Computed values

formula; symmetry; theory; result; lab value
Ru2CrSi; P4/mmm; r²SCAN; net magnetic moment 0.00 μB per atom; -
LaAuSb2; P4/nmm, tetragonal; r²SCAN+SOC; volume 26.4 Å³ per atom; volume 25.66 Å³/atom (diffraction)
LaCuNb2O7Cl; Pbam; r²SCAN; "nearest neighbours (Nb–O) 1.77 Å; nearest neighbours (Cu–O) 1.85 Å; nearest neighbours (Cu–Cl) 2.38 Å; nearest neighbours (La–O) 2.48 Å"; -
InAlTeO6; P-31c, trigonal; r²SCAN; "energy above hull 12 meV/atom; cohesive energy 4.78 eV/atom; density 6.10 g/cm³; formation energy with spin-orbit coupling -1.960 eV/atom"; -